CaCeV2O8 (space group I-4m2) / HSE06 hybrid DFT / calculated band gap 3.30 eV
AlN (space group F-43m), (110) surface, 4.6 Å film / GGA-PBEsol / surface ionization energy 5.22 eV; vs experiment: AlN (P63mc): surface ionisation energy = 9.5 eV (air-exposed epitaxial film, unchanged after sputter and anneal, synchrotron ARUPS)
Cu2InAlO4 (space group R-3m) / DFT-LDA / mean electron mass 0.53 m_e
CaSm2BeO5 (space group Pnma) / HSE06 hybrid DFT (remark: 4f levels left out) / calculated least direct gap 4.54 eV
FeOCl (space group P42/m) / r2SCAN+rVV10 / energy above competing phases 32 meV/atom
Ba2Sr2Co2Fe2O9 (space group P4/mmm) / r2SCAN meta-GGA / volume 13.6 Å³/atom
Sc6InSnC2 (space group Fm-3m) / vdW-DF2 / calculated band gap 0.00 eV
GdCr3(BO3)4 (space group R32) / r2SCAN meta-GGA / largest atomic moment 6.90 μB / magnetisation 0.96 T / lead of parallel spins over the best other order 1 meV per magnetic atom
Ti3Se4S2 (space group P-3m1) / isotropic Eliashberg theory in PBEsol / superconducting temperature by isotropic Eliashberg theory 0.3 K
KTh2Nb3O12 (space group C2/c) / r2SCAN meta-GGA / net moment 0.00 μB/atom
TiTaH4 (space group Pmmn) / r2SCAN meta-GGA / net moment 0.00 μB/atom
orthorhombic SnSe (space group Pnma) / GGA-PBE / density 5.80 g/cm³ / energy above competing phases -102 meV/atom / cohesive energy 3.33 eV/atom; vs experiment: density = 6.179 g/cm³ (orthorhombic, 300 K), cohesive energy = 619 kJ/mol (heats of formation)
L12 Pt3Ag / MACE-MPA-0 (machine-learned potential) / volume 15.9 Å³/atom; vs experiment: volume = 14.83 Å³/atom (diffraction)
MgFe2B2 (space group I4/mmm) / GGA-PBEsol / largest atomic moment 1.26 μB / magnetisation 0.00 T / size of the spin polarisation at Fermi level 0.0 % / lead of parallel spins over the best other order -17 meV per magnetic atom
Ba3(CN2)Cl4 (space group R-3m) / r2SCAN+rVV10 / energy of formation -2.12 eV/atom
MgSc2Se4 (space group Imma) / r2SCAN meta-GGA / density 4.40 g/cm³ / energy above competing phases 36 meV/atom / cohesive energy 4.64 eV/atom
CaMn2SbBi (space group P3m1), under uniaxial strain of +1.6% in the [11-20] direction / GGA-PBEsol / largest spin moment on one atom 3.802 μB
K2TcBr6 (space group P21/c) / r2SCAN+rVV10 / largest atomic moment 2.21 μB / magnetisation 0.00 T / lead of parallel spins over the best other order -10 meV per magnetic atom
TeO2 (space group P3121) / r2SCAN+rVV10 / density 5.81 g/cm³ / energy above competing phases 8 meV/atom / cohesive energy 3.85 eV/atom; vs experiment: TeO2 (P41212): cohesive energy = 241.8 kcal/mol; TeO2 (tetragonal, P41212): density = 5.99 g/cm³ (298 K, X-ray density)
VMnB (space group P-62m) / GGA-PBE / density 6.74 g/cm³ / energy above competing phases -40 meV/atom / cohesive energy 5.80 eV/atom / states at Fermi level 0.33 per eV per atom
PdTe (space group R3m) / r2SCAN meta-GGA / width of the hyperbolic range of photon energy 0.00 eV / chroma C* 3 / lightness L* 82 / redness a* -2 / yellowness b* 2 / least plasma energy over polarisations 2.59 eV
CsMnF4 (space group P4/n) / r2SCAN meta-GGA / density 4.37 g/cm³ / energy above competing phases -9 meV/atom / cohesive energy 4.25 eV/atom
vacancy-ordered double perovskite Cs2SnCl6 / HSE06 hybrid DFT / calculated band gap 4.04 eV; vs experiment: band gap = 3.9 eV (vacancy-ordered double perovskite)
Ga2Sb2Te5 (space group R3m) / r2SCAN+rVV10 / energy above competing phases 15 meV/atom
Al4Si2C5 (space group R-3m), NM calculation / r2SCAN meta-GGA / density 3.07 g/cm³ / cohesive energy 5.79 eV/atom
La2ZnGe (space group Amm2) / r2SCAN meta-GGA / density 6.29 g/cm³ / cohesive energy 3.98 eV/atom
LaBiTe3 (space group C2/m) / derived from perturbation theory for the dielectric response (r2SCAN) / largest principal refractive index 3.76 / mean Born charge of Bi 4.54 e
Li6CaHfO6 (space group R3) / r2SCAN meta-GGA / energy of formation -2.55 eV/atom
TlFeCl3 (space group Cmmm) / r2SCAN+U+rVV10 / largest atomic moment 3.56 μB / magnetisation 0.00 T / lead of parallel spins over the best other order -70 meV per magnetic atom
SrAgAsO4 (space group Cmcm) / HSE06 hybrid DFT / energy of formation -1.71 eV/atom
HfPt2Sn (space group Fm-3m), lattice fixed to that of HfNi2Sn / PBEsol+SOC / density of states within about 0.2 eV of the Fermi level 0.461 states/eV per atom / mean Fermi velocity 6.362 10⁵ m/s
rock-salt PbTe, (110)-oriented surface, thickness t = 4.6 Å / GGA-PBE / calculated smallest direct gap 1.260 eV; vs experiment: bulk PbTe (rocksalt, Fm-3m): smallest direct gap = 0.32 eV (300 K, direct)